Calculated properties

K₃GdAs₂S₈ (space group C2/c) / DFT-HSE06 / theoretical band-gap energy 2.75 eV
Ca₄RuO₆ (space group R3̄c) / DFT-r2SCAN / Ca c-axis RMS displacement at 298 K 0.074 Å / rms displacement of Ca perpendicular to c at 298 K 0.081 Å / Ru c-axis RMS displacement at 298 K 0.053 Å / rms displacement of Ru perpendicular to c at 298 K 0.059 Å / O c-axis RMS displacement at 298 K 0.076 Å / rms displacement of O perpendicular to c at 298 K 0.089 Å
Sn₂Pb₃Si₃ (space group Cmm2), +1% biaxial strain in the (001) plane / vdW-DF-cx / electronic density of states near the Fermi level (within about 0.2 eV) 0.165 states/eV per atom / total energy per atom referenced to zero strain 1.024 meV per atom / mean in-plane normal stress in the tension-positive convention 0.553 GPa
sodium diselenide (space group P6₃/mmc) / PET-OMat-S (machine-learned potential) / ΔE_f -0.84 eV/atom [experiment: formation enthalpy = -193.9 kJ/mol (reaction calorimetry in liquid ammonia)]
Cs₂AgCl₇ (space group C2/m), neutral chlorine monovacancy (VCl) (2-fold site), 30-atom cell / HSEsol / theoretical widest gap in the density of states around E_F 1.610 eV / theoretical energy separation between the highest filled and lowest empty states 1.195 eV / total spin moment m_s of the cell 1 μ_B / largest atomic spin magnetic moment 0.281 μ_B
Ag₂InBSe₄ (space group I4̄), bismuth substituting for selenium (BiSe), 1 in 16 / DD-RSH-CAM / theoretical widest gap in the density of states around E_F 0.890 eV / theoretical energy separation between the highest filled and lowest empty states 0.890 eV / total spin moment m_s of the cell 1 μ_B
LaCrIrO₆ (space group P3̄1c) / r2SCAN with spin–orbit coupling / m_orb(Cr) for M ∥ c -0.085 μ_B / Cr orbital moment for magnetization along [1 1̄ 0] -0.050 μ_B
potassium tetrabromoindate (space group Pnna) / strained cells' stresses (r2SCAN+rVV10) / longitudinal modulus used as AMSET input 22 GPa